r2SCAN+U predicts that LiSr4Mo3O12 [Im-3m] has an electron effective mass of 0.91 m₀.
r²SCAN gives tetragonal Pu5Ru3 [I4/mcm] a μ_0M_s of 1.72 T and a Fermi-level spin polarization of 69 %.
When TeZn (F-43m) is measured, the thermal conductivity is 13.21 W/(m K) (295 K, photopyroelectric diffusivity and effusivity) and the thermal conductivity is 18 W/(m K) (300 K). Boltzmann equation in PET-MAD, on a structure that the potential relaxed and DFT didn't gives cubic TeZn [F-43m] (temperature: 300) a coherence fraction κC/κL at 300 K (MLIP, BTE) of 0.99 %, a four-phonon scattering fraction for heat-carrying phonons at 300 K (BTE, MLIP) of 23.6 %, a mean free path above which phonons carry half of the heat at 300 K (Boltzmann transport, machine-learned potential) of 766.5 nm, a lattice thermal conductivity κa at 300 K (Boltzmann transport, ML potential) of 28.28 W/mK, a BTE-calculated LTC along the b axis at 300 K using a machine-learning force field (MLFF) of 28.28 W/mK and a c-axis lattice thermal conductivity at 300 K from the Boltzmann transport equation with a machine-learned potential of 28.28 W/mK.
r2SCAN with spin–orbit coupling gives tetragonal NbO8Rb3 [I-42m] an energy separation of the spin-split valence bands of 0.00 meV and a conduction-band spin splitting of 0.00 meV.
r²SCAN predicts that monoclinic As2Ca2Co2N [C2/m] has a K0 of 73 GPa.
HSE06 gives monoclinic Cl6FeTh [C2/c] a magnitude of the largest Fe magnetic moment within atomic spheres of 3.62 μ_B.
optPBE-vdW gives tetragonal Al2CaSb [P4/mmm] (remark: without LO-TO splitting) a highest optical phonon frequency at Γ of 235 cm^-1.
r2SCAN+rVV10 predicts that Fm-3m Rh(111) on P63/mmc Zr3Al3C5(0001) has a work of separation per unit area of 4.00 J/m2, a smallest cross-interface atomic separation of 2.33 angstrom and a contact potential difference of 2.53 eV.
r2SCAN+rVV10 with HSE06 band edges predicts that a tellurium dopant on an antimony site in tetragonal Ba4Sb4Ti [P4_2/nmc] (remark: further charges may be stable) has a ZPL (h⁺ capture at q = 0) of 0.82 eV, a relaxation energy E_rel (hole capture, initial charge 0) of 0.25 eV, a mean phonon energy Eph for capture of a hole by the 0 charge state of 17 meV and a peak emission energy Eem for hole capture at charge 0 (if radiative) of 0.57 eV.
r2SCAN+rVV10 predicts that triclinic C11H19NO6 [P-1] has an average Bader charge of C of 0.49 e, an average Bader charge of H of 0.18 e, an average Bader charge of O of -1.27 e and an average Bader charge of N of -1.15 e.
r²SCAN gives monoclinic F8SrY2 [C2/m] (uniaxially strained by -0.5% along [001]) a min. optical phonon freq. at Γ (imag. as negative) of 22.49 cm^-1, a relative permittivity εr (electronic contribution, averaged over directions) of 2.413 and a n∞ (orientational average) of 1.554.
BEEF-vdW gives tetragonal BaGeLi2O4(100) [I-42m] (film thickness 10.8 Å) a surface ionisation energy of 6.06 eV.
r²SCAN predicts that orthorhombic Ga6MoTi [Cmcm] has a magnetic moment of 0.00 μ_B/atom.
r2SCAN+rVV10 with HSE06 band edges gives LiBr(110) deposited on KPrTe2(10-14) (remark: 4f levels left out) a band offset VBM(LiBr) − VBM(KPrTe2) of -2.57 eV and a band offset CBM(LiBr) − CBM(KPrTe2) of 1.96 eV.
LDA predicts that a gallium dopant on a silicon site in tetragonal ordered ZnGe0.5Si0.5As2 [I-42m] (site fraction 1/4) has a calculated energy gap between occupied and unoccupied states of 0.000 eV.
r²SCAN gives orthorhombic Cu6Sc5Ti [Immm] a Ti-site Vzz of 0.86 ×10²¹ V/m², a Ti-site field-gradient asymmetry parameter of 0.31, a Ti quadrupolar coupling magnitude of 5.14 MHz and a maximum titanium nuclear quadrupole resonance (NQR) frequency of 1.09 MHz.
HSE06 gives CaCrO3 [P-1] a calculated band-gap energy of 2.34 eV.
r²SCAN predicts that orthorhombic Co2HMnO6 [Pmn2_1] has a K0 of 227 GPa.
r2SCAN+rVV10 gives a film of LaSe(100) on BaS(100) a smallest cross-interface atomic separation of 3.24 angstrom and an interfacial dipole shift of 0.322 eV.
PET-MAD-S 1.6+D3(BJ) (machine-learned potential) gives tetragonal Cd2InNaS4 [I-42m] an E_form of -0.99 eV per atom.
r²SCAN gives tetragonal CaCoScY2 [P4/mmm] a Fermi-level density of states of 0.99 per eV per atom.
r2SCAN+rVV10 predicts that GdHAt2 [P63/mmc] has a magnitude of the spin contribution to the gadolinium magnetic moment in the presence of SOC of 6.88 μ_B.
r²SCAN gives NaFeN [P21/c] an energy above the convex hull of 0.0 meV atom⁻¹, a crystal binding energy relative to isolated atoms of 3.73 eV per atom and a calculated density of 3.65 g/cc.
PET-OMat-S (machine-learned potential) predicts that orthorhombic ordered Al0.6Ga0.4P0.2As0.8 [Imm2] has a cell volume per atom of 23.1 Å³/atom.